Formula  Symmetry  Case  lab value  Method  Remark  Result
C6H16O4P2  P-1, no. 2  at p = 4 GPa  C6H16O4P2 (P-1): a = 5.109, b = 6.242, c = 8.88 Å (single crystal, 294.2 K, single-crystal X-ray diffraction, on the paper's own axes)  HSE06+D3  -  cell length a 4.555 Å; b lattice parameter 6.120 Å; cell length c 8.145 Å; density 1.706 g/cc; mean nearest-neighbour (NN) spacing 1.116 Å; distance from carbon to the closest atom in its first coordination shell 1.090 Å
zinc-blende BeS  F-43m, no. 216  -  a = 4.862 Å (zinc blende)  AM05  -  cell length a 4.849 Å
Rb2Cu2TiS4  P42/mcm  -  a = 5.605, c = 13.154 Å (153 K, X-ray diffraction)  BLYP  -  cell length a 5.778 Å; cell length c 13.745 Å
Ge4SSe3  -  substitutional Ga impurity at the Ge site (site 3 of 4) in a sheet, 1 out of 16  -  DFT (PBEsol)  -  cell length a 3.892 Å; b lattice parameter 8.056 Å; z_max − z_min of the atomic positions 2.820 Å; avg. dopant–NN distance (3 neighbors) 2.611 Å; relative change in area per atom -0.956 %
KMg4SbBi2  P4/mmm  +0.8% uniaxial strain along [001]  -  hybrid DFT (HSE06)  -  cell length a 4.738 Å; cell length c 11.31 Å; density 4.422 g/cc; mean nearest-neighbour (NN) spacing 3.041 Å; distance from potassium to the closest atom in its first coordination shell 3.989 Å; d_max from K to its first coordination shell 4.738 Å
MnCuCo4Sn2  P4/mmm, no. 123  -  -  DFT (PBEsol)  -  cell length a 3.917 Å; cell length c 13.29 Å; density 9.637 g/cc; mean nearest-neighbour (NN) spacing 2.555 Å; distance from tin to the closest atom in its first coordination shell 2.554 Å; d_max from Sn to its first coordination shell 2.770 Å
LaCoNb2O7Br  P4/mmm, no. 123  (001) plane strained biaxially by +1.5%  -  DFT (r2SCAN)  -  cell length a 3.946 Å; cell length c 11.69 Å; density 5.251 g/cc; mean nearest-neighbour (NN) spacing 2.059 Å; distance from bromine to the closest atom in its first coordination shell 2.790 Å; d_max from Br to its first coordination shell 2.790 Å
bcc V  -  -  a = 3.039 Å (293 K)  r2SCAN+D3  -  cell length a 2.962 Å
Ta3Pd2  I4/mmm, no. 139  (001) plane strained biaxially by -1%  -  DFT (r2SCAN)  -  cell length a 3.252 Å; cell length c 15.67 Å; density 15.14 g/cc; mean nearest-neighbour (NN) spacing 2.732 Å; distance from tantalum to the closest atom in its first coordination shell 2.702 Å; d_max from Ta to its first coordination shell 3.373 Å
ZnAlBO4  I-4, no. 82  (001) plane strained biaxially by -0.8%  -  DFT (r2SCAN)  -  cell length a 4.462 Å; cell length c 7.066 Å; density 3.946 g/cc; mean nearest-neighbour (NN) spacing 1.587 Å; distance from aluminum to the closest atom in its first coordination shell 1.764 Å; d_max from Al to its first coordination shell 1.764 Å
Li3AlGa2O6  C2/m, no. 12  -  -  DFT (r2SCAN)  -  cell length a 4.979 Å; b lattice parameter 8.629 Å; cell length c 5.049 Å
MgRh6Pt  C2/m, no. 12  at p = 5 GPa  -  DFT (r2SCAN)  -  cell length a 8.494 Å; b lattice parameter 3.829 Å; cell length c 7.658 Å; density 12.52 g/cc; mean nearest-neighbour (NN) spacing 2.672 Å; distance from rhodium to the closest atom in its first coordination shell 2.656 Å
Cs3Cl2Br  P-3m1, no. 164  -  -  DFT (r2SCAN)  -  cell length a 5.027 Å; cell length c 12.31 Å
HfSn2S3Se3  R3  -  -  HSE06+D3  -  cell length a 6.459 Å; cell length c 18.83 Å; density 5.484 g/cc; mean nearest-neighbour (NN) spacing 2.576 Å; mean spacing of neighbouring layers 6.277 Å
Fe2AlB2 MAB phase  -  -  a = 2.926, b = 11.032, c = 2.868 Å (powder XRD, on the paper's own axes)  DFT (r2SCAN)  -  cell length a 2.891 Å; b lattice parameter 10.94 Å; cell length c 2.863 Å; density 5.878 g/cc; mean nearest-neighbour (NN) spacing 1.999 Å
Heusler FeCo2Ge  Fm-3m, no. 225  substitutional Sb impurity at the Ge site, 1 out of 8  -  DFT (r2SCAN)  -  cell length a 5.745 Å; avg. dopant–NN distance (8 neighbors) 2.542 Å; lattice volume change on a per-atom basis 2.166 %
PbFe12O19  P63/mmc, no. 194  -  a = 5.873, c = 23.007 Å (magnetoplumbite)  DFT (PBE)  -  cell length a 5.864 Å; cell length c 23.112 Å
GeSi3  P3m1  Al substituting for Si (site 3 of 6), 1 in 24  -  DFT (r2SCAN)  -  cell length a 3.872 Å; cell length c 12.85 Å; avg. dopant–NN distance (4 neighbors) 2.421 Å; lattice volume change on a per-atom basis 0.765 %
cubic BaSnO3  Pm-3m  -  a = 4.1 Å (perovskite)  BEEF-vdW  -  cell length a 4.188 Å
C2F4S2  P21/c, no. 14  -  -  rVV10  doubtful  cell length a 5.531 Å; b lattice parameter 5.029 Å; cell length c 8.721 Å
Au2Cu2SnBi  I4mm, no. 107  -  -  DFT (r2SCAN)  -  cell length a 4.242 Å; cell length c 12.78 Å
Pd4CuSn  C2/m  -  -  DFT (r2SCAN)  -  cell length a 4.644 Å; b lattice parameter 8.752 Å; cell length c 4.623 Å; density 11.07 g/cc; mean nearest-neighbour (NN) spacing 2.706 Å; cell angle beta (conventional cell) 103.9 °
ZrPdIn2  P4/mmm, no. 123  substitutional Cd impurity at the In site, 1 out of 16  -  DFT (r2SCAN)  -  cell length a 3.231 Å; cell length c 7.519 Å; avg. dopant–NN distance (13 neighbors) 3.074 Å; lattice volume change on a per-atom basis -0.119 %
CdInPSe  R3m, no. 160  -  -  DFT (r2SCAN)  -  cell length a 4.230 Å; cell length c 21.06 Å; density 5.148 g/cc; mean nearest-neighbour (NN) spacing 2.573 Å; distance from phosphorus to the closest atom in its first coordination shell 2.540 Å; d_max from P to its first coordination shell 2.558 Å